We ran DFT-r2SCAN on BaBr2Cl4 (#12) and found that its εs is 14.5.
We ran DFT-r2SCAN on FIN2Sr4 (#166) and found that its εs is 18.1.
We ran DFT-PBEsol on CuTaN2 (P21/m) and found that its εs is 43.8.
When BAlN2 (P-4m2) is calculated with DFT-PBE, the εs is 10.7.
We ran DFT-PBEsol on ordered Si0.25Ge0.75C (#215) (+2% [001] uniaxial strain, lateral dimensions fixed) and found that its εs is 11.1.
When ZnPt(CN)4 (Cccm) is calculated with DFT-r2SCAN, the εs is 4.0.
We ran DFT-PBEsol on Y3AlN4 (P-43m) (remark: doubtful) and found that its εs is 12.3.
We ran r2SCAN+rVV10 on BiTbTe3 (#160) and found that its εs is 31.1.
We ran DFT-PBEsol on CdSnO3 (C2/m) (remark: doubtful) and found that its εs is 12.8.
When rock-salt magnesium selenide (-1.2% (111) biaxial strain) is calculated with DFT-PBEsol, the εs is 16.2.
We ran DFT-PBEsol on AlCu2InO4 (#164) (remark: doubtful) and found that its εs is 9.6.
We ran DFT-PBE on NaScF4 (R-3m) and found that its εs is 16.5.
We ran DFT-r2SCAN on CsF7Ga2 (#123) and found that its εs is 6.8.
We ran DFT-PBEsol on LN-type zinc metatitanate and found that its εs is 36.9. Measurements on ZnTiO3 (ilmenite, R-3) find a static permittivity of 19 (ceramic, microwave, 10 GHz).
We ran DFT-PBEsol on LiAgTaNbO6 (R3) and found that its εs is 53.8.
When AlN (aluminum nitride) (lattice parameters set to GaN values) is calculated with DFT-PBEsol, the εs is 9.6. Measurements on unstrained AlN (P63mc) find a static permittivity of 8.8 (at 10 GHz).
When BeCs2S4Si (#5) is calculated with r2SCAN+rVV10, the εs is 6.6.
We ran DFT-PBEsol on As2HgNa4 (#166) (remark: doubtful) and found that its εs is 10.8.
When Tl4OF2 (C2/m) is calculated with r2SCAN+rVV10, the εs is 42.2.
When wurtzite AlAs (P63mc) is calculated with DFT-PBE, the εs is 11.5. Measurements on AlAs (F-43m) find a static permittivity of 10.06 (300 K, derived from the measured refractive index).
When MgP4SrZn4 (#12) is calculated with DFT-PBEsol, the εs is 30.7.
When ClNbO4 (#4) is calculated with r2SCAN+rVV10, the εs is 17.0.
We ran r2SCAN+rVV10 on BaAg4Te3 (P4/mmm) and found that its εs is 24.5.
We ran r2SCAN+rVV10 on Cs2SnF6 (cesium hexafluorostannate) (#164) and found that its εs is 5.8.